* In4GaAl3Sb8 (P1): AM05 calculated widest gap in the density of states around EF 0.294 eV, calculated ε(lowest unoccupied) − ε(highest occupied) 0.294 eV
* ordered TlCl0.6Br0.4 (C2/m): HSE12 calculated widest gap in the density of states around EF 3.320 eV, calculated ε(lowest unoccupied) − ε(highest occupied) 3.320 eV
* Mg2CdZnS4 (P3m1), neutral missing sulfur atom (site 4 of 8), 48 atoms/cell: HSE06 calculated widest gap in the density of states around EF 2.389 eV, calculated ε(lowest unoccupied) − ε(highest occupied) 2.389 eV
* RbLiCrO4 (P31c), substitutional fluorine impurity at the oxygen site (5-fold site), 12.5% F doping: r²SCAN (remark: doubtful: the run may have ended in a false, metastable or unconverged electronic or spin state) calculated widest gap in the density of states around EF 2.650 eV, calculated ε(lowest unoccupied) − ε(highest occupied) 0.000 eV
* CaLaAsSe (R3m): r²SCAN calculated widest gap in the density of states around EF 1.109 eV, calculated ε(lowest unoccupied) − ε(highest occupied) 1.109 eV
* Bi2Si3O9 (P63/m), substitutional zinc impurity at the bismuth site, on 1 of 4 sublattice sites: HSE06 (remark: doubtful: a missing or small moment may come from starting with too little spin, or none) calculated widest gap in the density of states around EF 5.283 eV, calculated ε(lowest unoccupied) − ε(highest occupied) 0.000 eV
* ordered AlAs0.5Sb0.5 (I-42d), substitutional gallium impurity at the aluminum site, 12.5% Ga doping: SOGGA11-X calculated widest gap in the density of states around EF 3.449 eV, calculated ε(lowest unoccupied) − ε(highest occupied) 3.449 eV
* KInP (C2/m), neutral missing phosphorus atom, 36 atoms/cell: AM05 calculated widest gap in the density of states around EF 0.361 eV, calculated ε(lowest unoccupied) − ε(highest occupied) 0.000 eV
* SnZrGe2O7 (C2), neutral missing oxygen atom (site 2 of 4), 33 atoms/cell: PBEsol calculated widest gap in the density of states around EF 2.335 eV, calculated ε(lowest unoccupied) − ε(highest occupied) 2.335 eV
* HfSn3S5Se3 (Pm): HSE06+D3(BJ) calculated widest gap in the density of states around EF 1.025 eV, calculated ε(lowest unoccupied) − ε(highest occupied) 1.025 eV
* Al7PAs6 (Cm), substitutional silicon impurity at the arsenic site (site 6 of 6), on 1 of 18 sublattice sites: HSE06 calculated widest gap in the density of states around EF 1.722 eV, calculated ε(lowest unoccupied) − ε(highest occupied) 0.000 eV
* HfPt4S2Se8, Sb substituting for Se (site 6 of 8) in a sheet, 1 in 16: rev-vdW-DF2 (remark: doubtful: the cells may differ in a second way, such as a distortion that only some of them made, so their differences needn't come from the stated change) calculated widest gap in the density of states around EF 0.875 eV
* Sr2TeBr2 (R-3m), neutral hydrogen interstitial, 35 atoms/cell: HSE06+D3(BJ) (remark: doubtful) calculated widest gap in the density of states around EF 1.818 eV
* LaZnPS (R-3m), neutral missing phosphorus atom, 32 atoms/cell: r2SCAN+D3(BJ) calculated widest gap in the density of states around EF 0.743 eV, calculated ε(lowest unoccupied) − ε(highest occupied) 0.000 eV
* AlPS4 (C2/m), neutral missing sulfur atom (3-fold site), 48 atoms/cell: HISS calculated widest gap in the density of states around EF 3.192 eV, calculated ε(lowest unoccupied) − ε(highest occupied) 3.192 eV
* Al2TaNbO8 (Cm), neutral missing oxygen atom (site 2 of 8), 36 atoms/cell: r2SCAN0 (remark: doubtful) calculated widest gap in the density of states around EF 3.264 eV
* palmierite-type Ba3Nb2O8, substitutional antimony impurity at the niobium site, on 1 of 4 sublattice sites: optB86b-vdW calculated widest gap in the density of states around EF 3.643 eV, calculated ε(lowest unoccupied) − ε(highest occupied) 3.643 eV
* Hg4Zn12Se11STe4 (Cm): SCAN0 calculated widest gap in the density of states around EF 1.885 eV, calculated ε(lowest unoccupied) − ε(highest occupied) 1.885 eV
* CdZnSSe (Pmm2), neutral missing sulfur atom (site 1 of 3), 24 atoms/cell: HISS calculated widest gap in the density of states around EF 2.279 eV, calculated ε(lowest unoccupied) − ε(highest occupied) 2.279 eV; vs experimental value: Cd0.5Zn0.5S0.5Se0.5 (wurtzite, P63mc): band gap = 2.45 eV (film, 300 K, optical transmission)
* RbC3O3 (C2/m), neutral missing rubidium atom, 28 atoms/cell: PBEsol+D3 calculated widest gap in the density of states around EF 1.028 eV, calculated ε(lowest unoccupied) − ε(highest occupied) 0.000 eV
* SrH4N2 (Fddd), substitutional rubidium impurity at the strontium site, on 1 of 4 sublattice sites: HSE06 calculated widest gap in the density of states around EF 3.284 eV, calculated ε(lowest unoccupied) − ε(highest occupied) 0.000 eV, highest spin magnetic moment among all atomic sites 0.136 μ_B
* ordered Sn0.125Ge0.25Si0.625 (P-42m), substitutional antimony impurity at the tin site, on 1 of 4 sublattice sites: HSE06 calculated widest gap in the density of states around EF 0.554 eV, calculated ε(lowest unoccupied) − ε(highest occupied) 0.000 eV
* Hf4ZrS6Se4 (P3m1): DD-r2SCANH+SOC calculated widest gap in the density of states around EF 1.312 eV, calculated ε(lowest unoccupied) − ε(highest occupied) 1.312 eV
* Sc2TaNbO8 (C2), neutral missing oxygen atom (site 2 of 4), 24 atoms/cell: HSE06 calculated widest gap in the density of states around EF 3.184 eV, calculated ε(lowest unoccupied) − ε(highest occupied) 1.611 eV
* Ga2S2Te (I41md), substitutional tantalum impurity at the gallium site, on 1 of 16 sublattice sites: HSE06 (remark: doubtful) calculated widest gap in the density of states around EF 1.377 eV
* InGaAsSb (P-4m2): HSE06 calculated widest gap in the density of states around EF 0.360 eV, calculated ε(lowest unoccupied) − ε(highest occupied) 0.360 eV
* MnWO4 (Cmcm), neutral oxygen self-interstitial, 36 atoms/cell: HSE06 (remark: not the ground state) calculated widest gap in the density of states around EF 1.920 eV, calculated ε(lowest unoccupied) − ε(highest occupied) 1.920 eV, net μ_spin per cell 28 μ_B, highest spin magnetic moment among all atomic sites 4.384 μ_B
* PtSSe, substitutional chlorine impurity at the selenium site in a sheet, on 1 of 12 sublattice sites: HSE06 (remark: doubtful: a missing or small moment may come from starting with too little spin, or none) calculated widest gap in the density of states around EF 1.946 eV, calculated ε(lowest unoccupied) − ε(highest occupied) 0.000 eV